M-Nb2O5 (I4/mmm), +1% uniaxial strain along [110]
functional: hybrid DFT (HSE06)
average Poisson strain: -0.192 %

Cu1 Ni1 Zn2 (Pmmn)
functional: DFT (r2SCAN)
net spin moment: 0.00 μ_B/atom

La2 Pd1 Pt1 (P21/m)
functional: DFT (r2SCAN)
unscreened free-electron (Drude) plasma energy: 4.62 eV
lowest unscreened intraband plasma energy over electric-field directions: 4.03 eV
position of the lowest plasmon resonance: 10.96 eV
absorptance averaged over the solar spectrum in the opaque limit: 46 %
VLT (10 nm film): 34 %
spectral width of the hyperbolic regime: 0.00 eV

N10 Si7 Sr1 (Pc), holes
functional: HSE06 + SOC
thermoelectric power (TEP) at 300 K with doping of 1e+18 per cubic centimetre: 642 μV K⁻¹
thermoelectric power (TEP) at 300 K with doping of 1e+19 per cubic centimetre: 444 μV K⁻¹
thermoelectric power (TEP) at 300 K with doping of 1e+20 per cubic centimetre: 250 μV K⁻¹
thermoelectric power (TEP) at 300 K with doping of 1e+21 per cubic centimetre: 84 μV K⁻¹

Ag1 Ca2 Cu3 Ga4 (P-4m2)
functional: DFT (r2SCAN)
spectral width of the hyperbolic regime: 0.00 eV
absorptive part ε_2 of the interband dielectric function averaged from 800 to 2500 nm: 30

P-3m1 MgI2(0001) on R-3m Bi2GeTe4(0001)
functional: r2SCAN+rVV10 with HSE06 band edges
VBO (film − the substrate): -1.73 eV
CBO (film − the substrate): 2.06 eV

Cu2MnSn (Fm-3m)
functional: DFT (r2SCAN)
largest atomic magnetic moment: 3.98 Bohr magnetons
μ_0M_s: 0.81 T
magnitude of the spin polarization at the Fermi level: 21 %
energy of the lowest non-ferromagnetic order relative to the ferromagnetic state: 102 meV per magnetic atom
expt.: ordered moment = 4.1 μB (Heusler, for Mn), saturation moment per atom = 1.02 μB (printed as average moment per Mn atom)

Ti4 V1 Zn5 (Pmmm)
functional: DFT (r2SCAN)
elastic stiffness C44: 112 GPa
elastic stiffness C55: 43.4 GPa
elastic stiffness C66: 112 GPa

PdGa on c-BN(001)
functional: DFT (r2SCAN)
interfacial energy γ: 4.67 J m⁻²

C1 La2 Pb2 Y2 (I4/mmm)
functional: DFT (r2SCAN)
d_NN(Y–C): 2.45 Å
d_NN(La–C): 2.70 Å
d_NN(Y–Pb): 3.35 Å

SbBO4 (I41/amd)
functional: DFT (r2SCAN)
hole effective mass in the ab plane: 1.6 m_0
m_h* along c: 3.6 m_0

chalcopyrite CuAlS2
functional: r2SCAN+rVV10
average volume per atom: 18.2 Å³ per atom
expt.: volume = 18.38 Å³/atom (diffraction)

Ge1 Mg2 O4 (Cmc21)
functional: DFT (r2SCAN)
unit-cell edge length a: 2.858 Å
b lattice parameter: 9.587 Å
lattice constant c: 9.577 Å
crystal density: 4.689 g/cm^3
average nearest-neighbor distance: 1.925 Å
average distance d_avg from Mg to the 4 nearest atoms: 2.069 Å
expt.: Ge1 Mg2 O4 (olivine, Pnma): density = 4.029 g/cm³ (single crystal, 298 K)

Al1 Au3 Gd3 Mg2 (Amm2)
functional: DFT (r2SCAN)
electric field gradient (EFG) V_zz at magnesium nuclei: 0.28 ×10²¹ V/m²
EFG asymmetry (Mg): 0.65
magnitude of the Mg quadrupole coupling constant: 1.34 MHz
highest ν_NQR(Mg): 0.377 MHz
electric field gradient (EFG) V_zz at aluminum nuclei: -0.44 ×10²¹ V/m²

Ag1 Tl1 Y2 (Fm-3m)
functional: DFT (r2SCAN)
bulk modulus K: 69 GPa

Sr2Au2Sn (C2/c)
functional: DFT (r2SCAN)
450 nm reflectance: 53 %
550 nm reflectance: 56 %
633 nm reflectance: 57 %
650 nm reflectance: 58 %